{"formula": "Ir3Rh2S8", "sg": "C2/m", "xc": "DFT (r2SCAN)", "NN Rh–S separation [angstrom]": 2.28, "NN Ir–S separation [angstrom]": 2.33}
{"formula": "B2 HfRu", "sg": "Pm-3m", "xc": "DFT (r2SCAN)", "net spin moment [μ_B/atom]": 0.00}
{"formula": "AuBaSb", "sg": "I4_1md", "xc": "r2SCAN+rVV10", "Ba 5p orbital occupancy per atom": 6.0, "normalized first moment of the occupied Ba 5p projected density of states about EF [eV]": -13.90, "Au 5d orbital occupancy per atom": 9.8, "normalized first moment of the occupied Au 5d projected density of states about EF [eV]": -4.85, "Sb 5s orbital occupancy per atom": 1.8, "normalized first moment of the occupied Sb 5s projected density of states about EF [eV]": -9.44}
{"formula": "HfPtAg", "sg": "P4/nmm", "xc": "DFT (r2SCAN)", "N(EF) [per eV per atom]": 0.28}
{"formula": "ThBa2S6", "sg": "P4_2/nmc", "xc": "GW (G0W0 from r2SCAN)", "theoretical smallest direct gap [eV]": 3.00, "quasiparticle weight at the valence band maximum": 0.77, "quasiparticle renormalization factor Z at the CBM": 0.79, "theoretical band gap with SOC [eV]": 2.94, "theoretical smallest same-k valence-to-conduction gap with SOC [eV]": 3.00, "measured": "band gap 2.46 eV (optical measurement)"}
{"formula": "BaRh2AsP", "sg": "I4mm", "xc": "DFT (r2SCAN)", "unscreened plasma energy of the conduction electrons [eV]": 4.04, "minimum unscreened ħω_p over polarizations [eV]": 3.68, "energy of the lowest plasmon mode [eV]": 13.33, "solar absorptance αs (opaque) [%]": 53, "visible light transmission (VLT) through a 10 nm film [%]": 39, "spectral width of the hyperbolic regime [eV]": 0.00}
{"formula": "Fm-3m Co2FeSi(110) on Fddd Sc2Se3(001)", "xc": "r2SCAN+rVV10", "d_min (film–substrate) [angstrom]": 2.50, "dipole-induced potential shift at the interface [eV]": 0.64}
{"formula": "Ba3ScCO3F7", "sg": "Cmcm", "case": "Mg_Sc center", "xc": "r2SCAN with HSE06 band edges", "ZPL energy for electron capture by the 0 charge state [eV]": 5.73, "E_rel (e⁻ capture at q = 0) [eV]": 1.22, "avg. phonon energy (e⁻ capture at q = 0) [meV]": 81, "lower-bound estimate of the Huang–Rhys parameter S for electron trapping in charge state 0": 15.2, "classical NMP barrier (e⁻ capture, initial charge state 0) [eV]": 4.14, "peak emission energy Eem for electron capture at charge 0 (if radiative) [eV]": 4.50}
{"formula": "InAu2Er2", "sg": "P4/mbm", "xc": "DFT (r2SCAN)", "ε′(633 nm)": -9.9, "imaginary part of the relative permittivity at 633 nm": 16}
{"formula": "ordered Mg0.5Cd0.5Te", "sg": "P3m1", "case": "H_i center, optimal growth conditions for forming the defect", "xc": "r2SCAN+rVV10 with HSE06 band edges", "E_form at the VBM (q = +1) [eV]": 0.85, "E_form at the VBM (q = -1) [eV]": 3.08}
{"formula": "PaCe2Li3Se6", "sg": "C2/m", "xc": "DFT (r2SCAN)", "DOS at the Fermi level (SOC included) [per eV per atom]": 0.50}
{"formula": "PaPbTl2Br8", "sg": "P2/m", "xc": "r2SCAN+rVV10", "depth of the other spin channel's band edge below the valence band maximum [eV]": 1.17, "opposite-spin CBM relative to the overall CBM [eV]": 0.34}